Calculated properties

[r²SCAN] orthorhombic Fe2Pt3Al [Cmmm]: compression modulus = 212 GPa
[r²SCAN] Cu3O2F2 [P21/c]: compression modulus = 95 GPa
[r²SCAN] Sc2IrCu [Fm-3m]: compression modulus = 136 GPa
[r²SCAN] rhombohedral NaYbSe2 [R-3m]: compression modulus = 40 GPa
[r²SCAN] triclinic Zr3TiMn8 [P1]: compression modulus = 81 GPa
[r²SCAN] cubic Rh7Bi [Fm-3m]: compression modulus = 237 GPa
[r²SCAN] orthorhombic SrAuGe2 [Cmcm]: compression modulus = 66 GPa
[r²SCAN] monoclinic CsCO2N5 [C2/c]: compression modulus = 15 GPa
[r²SCAN] MgRuO4 [P2/c]: compression modulus = 146 GPa
[r2SCAN+rVV10] Rb2HfS4 [Pbca]: compression modulus = 25 GPa
[r2SCAN+U] tetragonal CsMnF4 [P4/n]: compression modulus = 42 GPa [measured: bulk modulus = 25 GPa (powder, 295 K, energy-dispersive X-ray diffraction under pressure)]
[GGA-PBEsol] cubic Ru4AlGe3 [Im-3m]: compression modulus = 238 GPa
[r²SCAN] HfTaWB2 [Amm2]: compression modulus = 260 GPa
[GGA-PBEsol] cubic MgK2ZnF6 [Fm-3m]: compression modulus = 76 GPa
[PET-MAD-S 1.6 (machine-learned potential)] TaPdGeSi [Pmn21]: compression modulus = 138 GPa
[r²SCAN] rhombohedral Sc4AgAu3 [R-3m]: compression modulus = 108 GPa
[r²SCAN] monoclinic Ti4AgSi4 [C2/m]: compression modulus = 147 GPa
[r²SCAN] cubic Sm3Ga [Pm-3m]: compression modulus = 49 GPa
[r²SCAN] orthorhombic NaAgTe [Cmme] (remark: doubtful: it relaxed to a cell whose proportions differ from the given one's by over 8%): compression modulus = 16 GPa
[r²SCAN] orthorhombic CrNiRuRh [Pmmm]: compression modulus = 196 GPa
[GGA-PBEsol] cubic Ca3MgC [Pm-3m]: compression modulus = 39 GPa
[r²SCAN] tetragonal TaRh5Ga4 [P4/mmm]: compression modulus = 224 GPa
[r²SCAN] monoclinic Gd3RbTl2S6 [C2/m]: compression modulus = 47 GPa
[MACE-MPA-0 (machine-learned potential)] CoNiInSb [P21]: compression modulus = 109 GPa
[r²SCAN] tetragonal CaZn2GaSi [I-4m2]: compression modulus = 69 GPa
[r²SCAN] orthorhombic Sr2Pt5Au5 [Pmmm]: compression modulus = 138 GPa
[r2SCAN+rVV10] Ta3TeI7 [P63mc]: compression modulus = 29 GPa
[B3LYP, Reuss's bound, as under hydrostatic pressure] alpha-PbAlO(BO3): compression modulus = 68 GPa
[r2SCAN+U+rVV10] hexagonal CsMnBr3 [P6_3/mmc]: compression modulus = 19 GPa
[r²SCAN] Sc3MnNi8 [R3m]: compression modulus = 158 GPa
[r2SCAN+rVV10] trigonal PbMg2Cl6 [P-31m]: compression modulus = 41 GPa
[r²SCAN] orthorhombic Sr3Al2Si2 [Immm]: compression modulus = 46 GPa